Task: estimate the DFT-r2SCAN result for Sr10(PO4)6S (P-3).
Answer: thermal expansion at 300 K (a) 11.7 ppm/K, thermal expansion at 300 K (b) 11.7 ppm/K and thermal expansion at 300 K (c) 11.4 ppm/K

Task: estimate the DFT-r2SCAN result for Zr5ZnSb3 (P63/mcm).
Answer: thermal expansion at 300 K (a) 8.5 ppm/K, thermal expansion at 300 K (b) 8.5 ppm/K and thermal expansion at 300 K (c) 10.6 ppm/K

Task: estimate the r²SCAN+rVV10 result for tetragonal InBi (P4/nmm, #129).
Answer: thermal expansion at 300 K (a) 25.0 ppm/K, thermal expansion at 300 K (b) 25.0 ppm/K and thermal expansion at 300 K (c) -11.2 ppm/K
Experimentally, InBi (P4/nmm) has a linear thermal expansion coefficient of 61 10⁻⁶/K (B10 tetragonal, in the basal plane, 293 K) and a linear thermal expansion coefficient of -85 10⁻⁶/K (B10 tetragonal, along c, 298 K).

Task: estimate the DFT-r2SCAN result for rhombohedral Cr2AlC (R3m, #160).
Answer: thermal expansion at 300 K (a) 9.5 ppm/K, thermal expansion at 300 K (b) 9.5 ppm/K and thermal expansion at 300 K (c) 9.4 ppm/K
In the lab, Cr2AlC (211 MAX phase, P63/mmc) shows a linear thermal expansion coefficient of 12.1 10⁻⁶/K (along c, high-temperature diffraction). In the lab, Cr2AlC (P63/mmc) shows a linear thermal expansion coefficient of 12.8 10⁻⁶/K (powder, in the basal plane, 298 to 1073 K, high-temperature X-ray diffraction).

Q: What does DFT-r2SCAN give for ilmenite-type MgGeO3 (R-3, #148)?
A: The thermal expansion at 300 K (a) is 6.5 ppm/K, the thermal expansion at 300 K (b) is 6.5 ppm/K and the thermal expansion at 300 K (c) is 9.2 ppm/K.
Measurements on it find a linear thermal expansion coefficient of 6.84 10⁻⁶/K (in the basal plane, 315 K, X-ray powder diffraction) and a linear thermal expansion coefficient of 7.77 10⁻⁶/K (333 K, X-ray powder diffraction).

Task: estimate the DFT-r2SCAN result for C16 CuAl2.
Answer: thermal expansion at 300 K (a) 13.3 ppm/K, thermal expansion at 300 K (b) 13.3 ppm/K and thermal expansion at 300 K (c) 17.5 ppm/K
Experiment gives it a linear thermal expansion coefficient of 16.1 10⁻⁶/K.